Computed values

UO2 (Fm-3m) / r2SCAN+U / volume: 13.8 Å^3/atom; vs experiment: volume 13.63 Å³/atom (diffraction)
Al6As5Sb (P-4m2), at 1 GPa / DFT-PBEsol / volume: 23.6 Å^3/atom
La2Br2Cl3 (C2/m) / r2SCAN+rVV10 / volume: 26.9 Å^3/atom
ZrRu2Si2 (I4/mmm) / DFT-PBEsol / volume: 15.3 Å^3/atom
Cd3SSe2 (P3m1) / DFT-PBEsol / volume: 27.1 Å^3/atom
NiAs-type SnCu / DFT-PBEsol / volume: 18.3 Å^3/atom; vs experiment: volume 19.33 Å³/atom (diffraction)
NbSe2Br2 (C2/m) / r2SCAN+rVV10 / volume: 25.7 Å^3/atom; vs experiment: volume 25.58 Å³/atom (293 K, diffraction)
HfNbMn2 (P4/mmm) / PET-OMat-S (machine-learned potential) / volume: 15.1 Å^3/atom
ordered Sr0.5Ca1.5Bi3 (C2) / DFT-r2SCAN / volume: 33.2 Å^3/atom
LaFeNi (Imma) / DFT-r2SCAN / volume: 17.4 Å^3/atom
RhPaTiO6 (P42nm) / DFT-r2SCAN / volume: 12.1 Å^3/atom
MgCrO4 (P21/c) / r2SCANh+SOC / volume: 23.8 Å^3/atom; vs experiment: MgCrO4 (Cmcm): volume 11.78 Å³/atom (diffraction)
CO2-III (Cmce), at 2 GPa / rVV10 / volume: 12.2 Å^3/atom; vs experiment: CO2 (Pa-3) at ambient pressure: volume 14.82 Å³/atom (150 K, diffraction)
Mg6MnGa2 (Cm) / DFT-r2SCAN / volume: 19.6 Å^3/atom
SnHfMoS6 (P3m1), at 2 GPa / rVV10 / volume: 20.6 Å^3/atom
Y2MgCu2 (P4/mbm) / DFT-r2SCAN / volume: 21.6 Å^3/atom; vs experiment: volume 21.76 Å³/atom (diffraction)
Mo2TiSi3 (Amm2), +1.5% uniaxial strain along [010] / DFT-PBEsol / volume: 14.1 Å^3/atom
Li6Pb2O7 (P-1) / DFT-r2SCAN / volume: 11.4 Å^3/atom
LaY3Hf4O14 (R-3m), -0.5% biaxial strain in the (0001) plane / DFT-PBEsol / volume: 12.9 Å^3/atom
tetragonal Cr2B / rMS-RPBEl / volume: 9.2 Å^3/atom; vs experiment: volume 9.67 Å³/atom (diffraction)
Si3CSe8 (C2) / vdW-DF2 / volume: 31.5 Å^3/atom
alpha-cristobalite GeO2, +1.6% biaxial strain in the (100) plane / DFT-PBEsol / volume: 15.3 Å^3/atom; vs experiment: unstrained GeO2 (P42/mnm): volume 9.20 Å³/atom (diffraction)
Pb2Sn2S3Se (Cm) / DFT-r2SCAN / volume: 26.8 Å^3/atom
ordered Sc5Ge1.5Si1.5 (P-62m) / DFT-r2SCAN / volume: 19.9 Å^3/atom